First-principles data

We ran vdW-DF-cx on AlB2-type vanadium diboride and found that its elastic tensor component C33 is 498 GPa, its elastic tensor component C44 is 234 GPa and its elastic tensor component C66 is 284 GPa.

When YSc2InC in P4/mmm is calculated with PBEsol, the elastic tensor component C33 is 217.5 GPa, the elastic tensor component C44 is 68.77 GPa, the ν_VRH is 0.183, the isotropic aggregate V_P is 6.280 km s⁻¹, the transverse acoustic velocity v_T in polycrystalline form is 3.913 km s⁻¹ and the elastic Debye temperature θ_D is 473.8 K.

We ran BLYP on α-ferric oxide and found that its elastic tensor component C33 is 246 GPa, its elastic tensor component C44 is 52.0 GPa and its elastic tensor component C66 is 68.5 GPa. As measured, it has a C33 of 299.2 GPa (single crystal, 298 K, ultrasonic), a C44 of 85 GPa (α, 300 K) and a C66 of 93.5 GPa (hematite, single crystal).

When Ta2CO in P-3m1 is calculated with PBEsol, the elastic tensor component C33 is 574.3 GPa, the elastic tensor component C44 is 154.7 GPa, the ν_VRH is 0.269, the isotropic aggregate V_P is 5.812 km s⁻¹, the transverse acoustic velocity v_T in polycrystalline form is 3.269 km s⁻¹ and the elastic Debye temperature θ_D is 485.2 K.

When CoAgCs2Cl6 in P-3m1, trigonal (at the lattice parameters of Rb2AgCoCl6) is calculated with r2SCAN, the elastic tensor component C33 is 33.95 GPa, the elastic tensor component C44 is 1.32 GPa and the ν_VRH is 0.326.

We ran HSEsol on L12 Ni3Fe in Pm-3m, cubic and found that its elastic tensor component C33 is 283 GPa, its elastic tensor component C44 is 155 GPa and its elastic tensor component C66 is 155 GPa. When Ni3Fe (Pm-3m) is measured, the C44 is 124 GPa (298 K).

We ran AM05 on L12 scandium trialuminide and found that its elastic tensor component C33 is 192 GPa, its elastic tensor component C44 is 79.6 GPa and its elastic tensor component C66 is 79.6 GPa.

We ran PBEsol on A-lanthanum oxide and found that its elastic tensor component C33 is 133 GPa, its elastic tensor component C44 is 64.3 GPa and its elastic tensor component C66 is 42.7 GPa.

We ran PBEsol on Mg2ScZn in I4/mmm and found that its elastic tensor component C33 is 72.17 GPa, its elastic tensor component C44 is 53.56 GPa, its ν_VRH is 0.235, its isotropic aggregate V_P is 5.526 km s⁻¹, its transverse acoustic velocity v_T in polycrystalline form is 3.253 km s⁻¹ and its elastic Debye temperature θ_D is 396.6 K.

We ran PBE+D3 on Ti2CS in P63/mmc, hexagonal and found that its elastic tensor component C33 is 381 GPa, its elastic tensor component C44 is 183 GPa and its elastic tensor component C66 is 126 GPa.

When AgFr2Cl5 in P4/mmm, tetragonal is calculated with PBEsol, the elastic tensor component C33 is 28.34 GPa, the elastic tensor component C44 is 8.41 GPa, the ν_VRH is 0.254, the isotropic aggregate V_P is 2.142 km s⁻¹, the transverse acoustic velocity v_T in polycrystalline form is 1.231 km s⁻¹ and the elastic Debye temperature θ_D is 126.2 K.

When cubanite (Fe2CuS3) in Pnma, orthorhombic is calculated with LAK, the elastic tensor component C33 is 103 GPa, the elastic tensor component C44 is 27.2 GPa and the elastic tensor component C66 is 18.7 GPa.